DFT results

PBEsol gives Mn2LuSi2 [I4/mmm] a formation energy from the elements of -0.65 eV per atom.
Measurements on ZnO (P63mc) find a highest zone-centre phonon of 552 cm⁻¹ (the silent B1 mode, at 10 K, by inelastic neutron scattering, on a single crystal). PET-OMAD, harmonic, on a structure that the potential relaxed and DFT didn't predicts that wurtzite ZnO [P63mc] (remark: without LO-TO splitting) has a highest phonon wavenumber at q = 0 (without LO–TO splitting) of 524 cm⁻¹.
r2SCAN shifted to the HSE06 gap gives Li4HP5O15 [P-1] a photon energy at which the direct absorption coefficient reaches 1 μm⁻¹ of 8.48 eV, a calculated absorption onset relative to the band gap of 0.50 eV, a photon energy at which the direct absorption coefficient reaches 10 μm⁻¹ of 9.45 eV, an α_dir(589 nm) of 0.00 per μm and an ideal solar cell efficiency for a 0.5 μm thick absorber with direct absorption only of 0.0 %.
r2SCAN gives AlRu4Ti3 [I4/mmm] an imaginary part of the interband dielectric function at 0.5 eV of 39, an imaginary part of the interband dielectric function at 0.75 eV of 21, an imaginary part of the interband dielectric function at 1 eV of 9.2, an imaginary part of the interband dielectric function at 1.25 eV of 6.0, an imaginary part of the interband dielectric function at 1.5 eV of 12 and an imaginary part of the interband dielectric function at 2 eV of 31.
r2SCAN shifted to the HSE06 gap gives CuCsH2F8 [C2/m] a calculated absorption onset relative to the band gap of 0.20 eV, a photon energy at which the direct absorption coefficient reaches 10 μm⁻¹ of 3.00 eV, an α_dir(589 nm) of 0.00 per μm and an ideal solar cell efficiency for a 0.5 μm thick absorber with direct absorption only of 6.8 %.
r2SCAN and r2SCAN+rVV10 gives MgCdZn2Se4 [I-42m] a largest electro-optic tensor element rij of 2.60 pm/V, a (n³r)_max of 36.0 pm/V and a maximum electro-optic figure of merit n³r/ε (ε along the field) of 4.12 pm/V.
r2SCAN predicts that ScNi2RuC [P4/mmm] has an absorption cross section per unit volume of a small sphere in water from 400 to 700 nm of 12 μm²/μm³ and an absorption cross section per unit volume of a small sphere in water from 700 to 1350 nm of 5.4 μm²/μm³.
Meep, on r2SCAN gives CuTbAs2 [P4/nmm] a contrast of the reticle's dense line/space pattern of 95.5 % and a reticle-induced offset in best focus between two pitches of 6.4 nm.
r2SCAN+U+rVV10 predicts that MnC6O6N2H6S2F6 [P-1] has a Curie–Weiss temperature of -1.2 K.
r2SCAN gives Sc3TiIn4 [P4/mmm] an ε′(633 nm) of 3.7 and an imaginary dielectric function ε2(633 nm) of 17.
r2SCAN gives CuCrTi2 [P4/mmm] a L* (CIELAB colour) of 77, a colour parameter a* of 1, a yellowness (b*) of 3 and a CIELAB chroma C* of 3.
HSE06 predicts that AlInPAs [Pmm2] (uniaxial [001] strain of +1.5%, laterally clamped) has a calculated lowest direct band-gap energy E_dir of 1.549 eV, an elastic strain energy of 1.780 meV per atom and a tension-positive uniaxial stress of 1.565 GPa.